Within DFT-PBEsol, TiMo (Pm-3m) (remark: without LO-TO splitting) is found to have a top zone-centre optical mode of 249 cm⁻¹.

Within MACE-MPA-0 (machine-learned potential), TaNbN2 (P4/mmm) is found to have a min. optical phonon freq. at Γ (imag. as negative) of -208.9 cm⁻¹.

AlTaC2 (R-3m) was studied in DFT-PBEsol, where its computed energy band gap equals 0.0 eV.

W (tungsten) (Im-3m) was studied in EAM (force field), where its average volume per atom equals 16 Å³ per atom. Experiment gives it a volume of 15.85 Å³/atom (298 K, diffraction).

Ru2CuAl (I-4m2) was studied in DFT-PBEsol, where its min. optical phonon freq. at Γ (imag. as negative) equals 158.2 cm⁻¹, its phonon-induced electrical resistivity parallel to the basal plane at 300 K equals 58.53 μΩ-cm, its c-axis resistivity due to electron-phonon scattering at 300 K equals 73.80 μΩ-cm, its electron-phonon coupling parameter equals 0.938 and its electronic mean free path ℓ at 300 K equals 1.624 nm.

Within DFT-r2SCAN, NaCuHfSe3 (Cmcm) is found to have an average volume per atom of 22 Å³ per atom. In experiments on NaCuHfSe3 (Pnma), the volume is 22.00 Å³/atom (diffraction).

Within r2SCAN+rVV10, NaAlSe2 (I4/mcm) is found to have a magnetic moment per atom of 0.0 μ_B/atom.

Within DFT-PBEsol, zincblende cadmium telluride (F-43m) (at 1 GPa) is found to have an average volume per atom of 33 Å³ per atom. In the lab, CdTe (F-43m) at ambient pressure shows a volume of 34.01 Å³/atom (diffraction).

Within rev-vdW-DF2, ScSeCl (P3m1) is found to have a formation energy from the elements of -1.9 eV atom⁻¹.

Fe5Pd2O12 (P-1) was studied in r2SCAN+U, where its maximum local moment m_max equals 3.91 μB, its volume magnetization μ_0M equals 0.34 T and its energy of the lowest non-ferromagnetic order relative to the ferromagnetic state equals -97 meV per magnetic atom.

Th2Se4SCl (Pmm2) was studied in r2SCAN+rVV10, where its magnetic moment per atom equals 0.0 μ_B/atom.

The (110) surface of PtMn (P4/mmm) (10.1 Å film) was studied in DFT-r2SCAN (remark: not the ground state), where its magnetic moment per atom equals 2.3 μ_B/atom.